Calculated properties

Within SCAN0, trigonal Al2PSb (space group #156) (biaxial ε∥ = +3%, (0001) plane) is found to have a calculated smallest direct gap of 1.604 eV, an energy relative to the unstrained cell of 21.07 meV/atom and a mean in-plane stress, positive in tension of 4.453 GPa.
C12H14N4O6Cd (space group P-1) was studied in evGW0@r2SCAN, where its calculated smallest direct gap equals 5.755 eV.
Within optB88-vdW, C4H10Se (space group P21) (at 2 GPa) is found to have a calculated smallest direct gap of 3.339 eV.
trigonal ZnS (space group #156) was studied in r2SCAN+D3(BJ), where its calculated smallest direct gap equals 2.739 eV. In the lab, ZnS (sphalerite, F-43m) shows a band gap of 3.6 eV (at Γ).
Within HSE06+D3(BJ), triclinic C11H20N2O3 (space group #1) is found to have a calculated smallest direct gap of 6.461 eV.
Within M06-SX, triclinic Mo2O2ICl7 (space group #1) (pressurized to 2 GPa) is found to have a calculated smallest direct gap of 1.432 eV.
Within MVS, monoclinic Mg2SnO4 (space group #12) (-0.75% uniaxial strain parallel to [100]) is found to have a calculated smallest direct gap of 3.939 eV.
wurtzite MgSe (space group #186) (uniaxial [1-100] strain of -2.25%, laterally clamped) was studied in HSE06@PBE, where its calculated smallest direct gap equals 3.696 eV. As measured, unstrained MgSe (zinc blende, F-43m) has a band gap of 4.05 eV (300 K).
LaAlSeS (space group Pm) was studied in LC-ωPBE+SOC, where its calculated smallest direct gap equals 5.647 eV.
SiGe (space group P-6m2) was studied in LDA (VWN), where its calculated smallest direct gap equals 0.428 eV.
Within SOGGA, monoclinic CsRbIn2O2 (space group #8) is found to have a calculated smallest direct gap of 1.233 eV.
monoclinic Mg3Te2S (space group #9) was studied in PBEsol, where its calculated smallest direct gap equals 2.225 eV.
Within HSE06, tetragonal Hg5Zn2S7 (space group #119) is found to have a calculated smallest direct gap of 0.966 eV.
hexagonal HfSSe (space group #186) (-0.75% uniaxial strain parallel to [1-100]) was studied in LDA, where its calculated smallest direct gap equals 1.281 eV.
Within PBE0, monoclinic NaLa2TlSe4 (space group #10) is found to have a calculated smallest direct gap of 3.099 eV.
rhombohedral Ge2STe (space group #166) was studied in HSE06, where its calculated smallest direct gap equals 0.504 eV.
Within r2SCAN+D3(BJ), rhombohedral GaAl2B2As5 (space group #160) is found to have a calculated smallest direct gap of 0.514 eV.
Within HISS+SOC, monoclinic MgCd2Te3 (space group #5) (+1.5% shear deformation between [100] and [010]) is found to have a calculated smallest direct gap of 1.792 eV and a hole mass (harmonic mean over directions) of 0.384 m_e.
orthorhombic RbPbBr3 (space group #62) was studied in HSE06@PBE, where its calculated smallest direct gap equals 3.729 eV.
monoclinic AuTlBr4 (space group #12) was studied in CAM-B3LYP, where its calculated smallest direct gap equals 4.341 eV.
Within DD-RSH-CAM, orthorhombic SnGeO4 (space group #18) is found to have a calculated smallest direct gap of 4.728 eV.
Within DD-PBE0, trigonal LaTiTaO6 (space group #163) (biaxial ε∥ = -0.5%, (0001) plane) is found to have a calculated smallest direct gap of 5.761 eV.
ScNbO4 (space group F-43m) was studied in AM05, where its calculated smallest direct gap equals 4.292 eV. When ScNbO4 (P2/c) is measured, the optical gap is 4.8 eV (from a fit with excitons, not a Tauc plot, at room temperature, by diffuse reflectance, on a powder).
triclinic C8H7IO2Ru (space group #2) was studied in GW (G0W0@r2SCAN), where its calculated smallest direct gap equals 4.682 eV.
Within PBEsol, CdMgSe2 (space group Cmc21) is found to have a calculated smallest direct gap of 0.550 eV.
Within r2SCANh, monoclinic C3H6N8O (space group #14) (pressurized to 1 GPa) is found to have a calculated smallest direct gap of 4.101 eV.
Within HSE06, triclinic Cu2CdGeSe2S2 (space group #1) is found to have a calculated smallest direct gap of 1.359 eV.
orthorhombic PbSi5C6 (space group #25) was studied in DD-PBE0, where its calculated smallest direct gap equals 1.474 eV.
Within GW (G0W0@HSE06), orthorhombic BaPbSnO4 (space group #36) is found to have a calculated smallest direct gap of 4.776 eV.
trigonal InGa2Al3As6 (space group #156) (in the unit cell of InGa2Al3P6) was studied in PBEsol, where its calculated smallest direct gap equals 0.707 eV.
Within B3LYP, monoclinic Zr2PtS4Se2 (space group #8) is found to have a calculated smallest direct gap of 2.022 eV.
Ge4SnSSe4 (space group R3m) was studied in r2SCAN (remark: doubtful: it relaxed to a cell whose proportions differ from the given one's by over 8%), where its calculated smallest direct gap equals 0.572 eV.